Simulation summary

| Crystal | Space group | Case | observed | Functional | Remark | Result |
|---|---|---|---|---|---|---|
| VInF3 | Pm-3m, cubic | - | - | r2SCAN+U | - | theoretical least direct gap 1.43 eV |
| C9H7ClN2O2 | P-1 | - | - | DFT-HSE06 | - | theoretical least direct gap 2.54 eV; theoretical band gap with spin-orbit coupling 2.34 eV |
| CsN2H5 | Pnma, orthorhombic | - | - | GW (G₀W₀@r2SCAN) | - | theoretical least direct gap 5.29 eV; quasiparticle weight at valence top 0.78; quasiparticle weight at conduction bottom 0.86; theoretical band gap with spin-orbit coupling 5.28 eV; theoretical least direct gap with spin-orbit coupling 5.30 eV |
| BiSr2F | Cmce, orthorhombic | - | - | r2SCAN+rVV10 | - | theoretical least direct gap 1.05 eV; theoretical band gap with spin-orbit coupling 0.51 eV |
| InRbCs2P2 | Ibam, orthorhombic | - | - | DFT-HSE06 | - | theoretical least direct gap 1.58 eV; theoretical band gap with spin-orbit coupling 1.56 eV |
| InLiF4 | Pbcn, orthorhombic | - | - | DFT-HSE06 | - | theoretical least direct gap 6.64 eV; theoretical band gap with spin-orbit coupling 6.64 eV; density 4.65 g/cm³; energy above competing phases -7 meV/atom |
| FeSb2O4 | P42/mbc | - | - | PBE+U | - | theoretical least direct gap 1.91 eV |
| Ti4FeBi6O18 | Fmm2, orthorhombic | - | - | r2SCAN+U | - | theoretical least direct gap 0.87 eV; theoretical band gap with spin-orbit coupling 0.52 eV |
| Ta2Ba3Se9 | P21/c, monoclinic | - | band gap = 1.6 eV (monoclinic Ba3TM2Se9 type, powder, 298 K, UV-vis diffuse reflectance) | DFT (LDA) | - | theoretical least direct gap 0.99 eV |
| MoCrBa2O6 | I4/mmm, tetragonal | - | - | r2SCAN+U | - | theoretical least direct gap 0.82 eV |
| NaSbTeSe | R3m | - | - | DFT-HSE06 | - | theoretical least direct gap 1.61 eV |
| Tutton salt K2Zn(SeO4)2·6H2O | - | - | - | DFT-HSE06 | - | theoretical least direct gap 6.07 eV; theoretical band gap with spin-orbit coupling 6.05 eV |
| stannite-type copper zinc germanium selenide | - | - | density = 5.52 g/cm³ (stannite, X-ray); Cu2ZnGeSe4 (phase not stated): band gap = 1.57 eV (300 K, direct, average or recommended value); Cu2ZnGeSe4 (I-4): band gap = 1.38 eV (powder, diffuse reflectance) | DFT-HSE06 | - | theoretical least direct gap 0.88 eV; theoretical band gap with spin-orbit coupling 0.80 eV; density 5.45 g/cm³; energy above competing phases 7 meV/atom |
| PSe2 | C2/m | - | - | DFT-HSE06 | - | theoretical least direct gap 1.10 eV; theoretical band gap with spin-orbit coupling 0.88 eV |
| ZnAl2S4 | Fd-3m | - | band gap = 3.42 eV (spinel) | GW (G₀W₀@r2SCAN) | - | theoretical least direct gap 4.01 eV; quasiparticle weight at valence top 0.79; quasiparticle weight at conduction bottom 0.82; theoretical band gap with spin-orbit coupling 3.97 eV; theoretical least direct gap with spin-orbit coupling 3.97 eV |
| CsCu2I3 | Cmcm | on the r2SCAN+rVV10 structure | - | HISS | - | theoretical least direct gap 3.69 eV |
| KCdP | P4/nmm | - | - | DFT-HSE06 | - | theoretical least direct gap 1.35 eV; theoretical band gap with spin-orbit coupling 1.32 eV |
| Cu3MgSi4O12 | P21 | - | - | r2SCAN+U | - | theoretical least direct gap 2.05 eV |
| stibioclaudetite (SbAsO3) | - | - | - | DFT-HSE06 | - | theoretical least direct gap 4.59 eV |
| AgTlO2 | R-3m, rhombohedral | - | - | DFT-HSE06 | - | theoretical least direct gap 0.74 eV; theoretical band gap with spin-orbit coupling 0.26 eV; theoretical least direct gap with spin-orbit coupling 0.73 eV |
| Li2Cs3Br5 | Imm2, orthorhombic | - | - | r2SCAN+rVV10 | - | theoretical least direct gap 5.10 eV |
| Sr2SiSe4 | Ama2, orthorhombic | - | - | r2SCAN+rVV10 | - | theoretical least direct gap 2.90 eV |
| C14H10ClN3Pd | C2/c, monoclinic | - | - | DFT-HSE06 | - | theoretical least direct gap 2.68 eV; theoretical band gap with spin-orbit coupling 2.65 eV |
| Ag3PS3 | C2/c, monoclinic | - | - | DFT-HSE06 | - | theoretical least direct gap 2.67 eV; theoretical band gap with spin-orbit coupling 2.48 eV |
| RbCaBr2Cl | P4/mbm | - | - | r2SCAN+rVV10 | - | theoretical least direct gap 5.35 eV |
| YAg2ScO4 | P-3m1 | - | - | DFT-r2SCAN | - | theoretical least direct gap 3.20 eV |
| CdPbF6 | R-3, rhombohedral | - | - | DFT-HSE06 | - | theoretical least direct gap 4.30 eV; theoretical band gap with spin-orbit coupling 4.30 eV; theoretical least direct gap with spin-orbit coupling 4.30 eV |
| KYZnSe3 | Cmcm | - | - | r2SCAN+rVV10 | - | theoretical least direct gap 2.56 eV |
| BiMn(BO3)2 | P-1 | - | - | DFT-HSE06 | - | theoretical least direct gap 2.61 eV; theoretical band gap with spin-orbit coupling 2.31 eV |
| NpMg2Rb3Se6 | C2/m, monoclinic | - | - | DFT-HSE06 | - | theoretical least direct gap 1.43 eV |
| NdBiO4 | P2/c | - | - | DFT-r2SCAN | 4f levels left out | theoretical least direct gap 1.29 eV; theoretical band gap with spin-orbit coupling 1.22 eV; theoretical least direct gap with spin-orbit coupling 1.30 eV |
| VTa2N5 | Cmcm, orthorhombic | - | - | DFT-HSE06 | - | theoretical least direct gap 1.52 eV |